Simulation summary

Formula, Space group, System, Theory, Remark, Result, lab value
SrAl₂Ge₂, "P-3m1, trigonal", on the lattice of SrAl2Si2, DFT-PBEsol, doubtful, resistivity from phonons at 300 K (in the basal plane) 51.28 μΩ cm; resistivity from phonons at 300 K (along c) 151.4 μΩ cm; electron-phonon coupling constant λ 0.193; electrons' mean free path at 300 K 14.45 nm, -
rock-salt ZrN, -, +1.2% biaxial strain in the (001) plane, DFT (r2SCAN), -, resistivity from phonons at 300 K (in the basal plane) 17.30 μΩ cm; resistivity from phonons at 300 K (along c) 14.33 μΩ cm; electron-phonon coupling constant λ 0.908; electrons' mean free path at 300 K 4.320 nm, "unstrained ZrN (Fm-3m): resistivity 21.1 μΩ cm (298 K), electron–phonon coupling constant 0.6266 (by McMillan's formula); unstrained ZrN (rock-salt, Fm-3m): resistivity 13.6 μΩ cm (bulk, approximate)"
HfZr₂C₃, "I4/mmm, tetragonal", on the lattice of HfTa2C3, DFT-PBEsol, -, resistivity from phonons at 300 K (in the basal plane) 9.789 μΩ cm; resistivity from phonons at 300 K (along c) 9.636 μΩ cm; electron-phonon coupling constant λ 0.136; electrons' mean free path at 300 K 33.83 nm, -
fluorite-type AuGa₂, -, "+3% biaxial strain in the (001) plane, other dimensions held", DFT-PBEsol, -, resistivity from phonons at 300 K (in the basal plane) 10.66 μΩ cm; resistivity from phonons at 300 K (along c) 11.49 μΩ cm; electron-phonon coupling constant λ 0.570; electrons' mean free path at 300 K 9.941 nm, "unstrained AuGa2 (Fm-3m): resistivity 12.9 μΩ cm (293 K, quoted from Jan and Pearson); unstrained AuGa2 (fluorite, Fm-3m): electron–phonon coupling constant 0.442 (single crystal, by McMillan's formula, from measured Tc, assuming mu* = 0.1)"
fcc Ca, -, -3% biaxial strain in the (001) plane, DFT (r2SCAN), -, resistivity from phonons at 300 K (in the basal plane) 6.859 μΩ cm; resistivity from phonons at 300 K (along c) 6.689 μΩ cm; electrons' mean free path at 300 K 21.32 nm, "unstrained Ca (Fm-3m): resistivity 3.45 μΩ cm (298 K), resistivity 3.42 μΩ cm (under normal conditions)"
TaVW₂, "P4/mmm, tetragonal", on the lattice of TaNbW2, DFT-PBEsol, -, resistivity from phonons at 300 K (in the basal plane) 9.511 μΩ cm; resistivity from phonons at 300 K (along c) 9.580 μΩ cm; electron-phonon coupling constant λ 0.531; electrons' mean free path at 300 K 7.768 nm, -
hcp Mg, "P6₃/mmc, hexagonal", -, DFT (r2SCAN), -, resistivity from phonons at 300 K (in the basal plane) 4.468 μΩ cm; resistivity from phonons at 300 K (along c) 3.689 μΩ cm; electron-phonon coupling constant λ 0.232; electrons' mean free path at 300 K 26.94 nm, "resistivity 4.48 μΩ cm (hcp, in the basal plane, 298 K), resistivity 3.94 μΩ cm (single crystal, along c, 300 K), electron–phonon coupling constant 0.35 (empirical, from tunnelling, Tc and specific heat)"
hcp Zn, "P6₃/mmc, hexagonal", at 10 GPa, DFT (r2SCAN), -, resistivity from phonons at 300 K (in the basal plane) 5.981 μΩ cm; resistivity from phonons at 300 K (along c) 4.697 μΩ cm; electron-phonon coupling constant λ 0.286; electrons' mean free path at 300 K 22.30 nm, "Zn (P63/mmc) at ambient pressure: resistivity 6.06 μΩ cm (single crystal, along c, 298 K); Zn (hcp, P63/mmc) at ambient pressure: electron–phonon coupling constant 0.38; Zn (hexagonal, P63/mmc) at ambient pressure: resistivity 5.9 μΩ cm (single crystal, in the basal plane, 298 K)"
LaIrSi₃, "I4mm, tetragonal", -2% biaxial strain in the (001) plane, DFT-PBEsol, -, resistivity from phonons at 300 K (in the basal plane) 22.42 μΩ cm; resistivity from phonons at 300 K (along c) 24.86 μΩ cm; electron-phonon coupling constant λ 0.349; electrons' mean free path at 300 K 9.233 nm, unstrained LaIrSi3 (I4mm): electron–phonon coupling constant 0.41 (by McMillan's formula)
rock-salt LaTe, -, -3% biaxial strain in the (111) plane, DFT (r2SCAN), -, resistivity from phonons at 300 K (in the basal plane) 25.29 μΩ cm; resistivity from phonons at 300 K (along c) 24.87 μΩ cm; electron-phonon coupling constant λ 0.401; electrons' mean free path at 300 K 6.029 nm, "unstrained LaTe (NaCl type, Fm-3m): resistivity 50 μΩ cm"
B2 ZrRu, -, -1.5% biaxial strain in the (001) plane, DFT-PBEsol, -, resistivity from phonons at 300 K (in the basal plane) 6.069 μΩ cm; resistivity from phonons at 300 K (along c) 6.581 μΩ cm; electron-phonon coupling constant λ 0.175; electrons' mean free path at 300 K 30.77 nm, -
rutile-type IrO₂, -, -, DFT (r2SCAN), -, resistivity from phonons at 300 K (in the basal plane) 7.435 μΩ cm; resistivity from phonons at 300 K (along c) 12.42 μΩ cm; electron-phonon coupling constant λ 0.168; electrons' mean free path at 300 K 15.41 nm, "resistivity 28 μΩ cm (rutile, single crystal, in the basal plane, 300 K, resistivity), resistivity 49 μΩ cm (rutile, single crystal, along c, 300 K, resistivity)"